{"formula": "ordered In₀.₅Al₀.₂₅Ga₀.₂₅Se", "sg": "P1, No. 1", "case": "(001) biaxial strain, ε = -0.8%", "xc": "DFT (PBEsol)", "remark": "doubtful", "mean high-frequency relative permittivity": 12.24, "static refractive index n(0) averaged over directions": 3.498}
{"formula": "KSr2O6I", "sg": "R-3", "case": "+1.5% biaxial strain in the (11-20) plane, other dimensions held", "xc": "r2SCAN+D3(BJ)", "mean high-frequency relative permittivity": 3.043, "static refractive index n(0) averaged over directions": 1.744}
{"formula": "low-cristobalite AlPO₄", "sg": "C222₁, No. 20", "measured": "AlPO4 (P3221): electronic permittivity = 2.32 (in the basal plane, optical value quoted from Weber's handbook); AlPO4 (berlinite, hexagonal, P3121): refractive index = 1.529 (at 589 nm)", "xc": "DFT (PBEsol)", "mean high-frequency relative permittivity": 2.206, "static refractive index n(0) averaged over directions": 1.485}
{"formula": "Cl3 Na1 Sn1", "sg": "R3c, No. 161", "xc": "DFT (PBEsol)", "mean high-frequency relative permittivity": 3.751, "static refractive index n(0) averaged over directions": 1.937, "birefringence n∥ − n⊥ relative to the optic axis": -0.005}
{"formula": "At2 Cs2 O1 Rb2", "sg": "I4/mmm, No. 139", "xc": "DFT (PBEsol)", "remark": "doubtful", "mean high-frequency relative permittivity": 3.373, "static refractive index n(0) averaged over directions": 1.837}
{"formula": "ordered In₀.₇₅Al₀.₂₅P", "sg": "R3m, No. 160", "case": "[112̄0]–[0001] shear strain: +0.75%", "xc": "DFT (PBEsol)", "remark": "doubtful", "mean high-frequency relative permittivity": 10.33, "static refractive index n(0) averaged over directions": 3.215}
{"formula": "Ca1 Cl6 Mg1 Tl2", "sg": "R3̄, No. 148", "xc": "GAM", "mean high-frequency relative permittivity": 3.229, "static refractive index n(0) averaged over directions": 1.797, "birefringence n∥ − n⊥ relative to the optic axis": -0.018}
{"formula": "ordered In₀.₇₅Ga₀.₂₅Se₀.₅S₀.₅", "sg": "R3m, No. 160", "xc": "r2SCAN+D3(BJ)-ATM", "remark": "doubtful", "mean high-frequency relative permittivity": 6.580, "static refractive index n(0) averaged over directions": 2.565}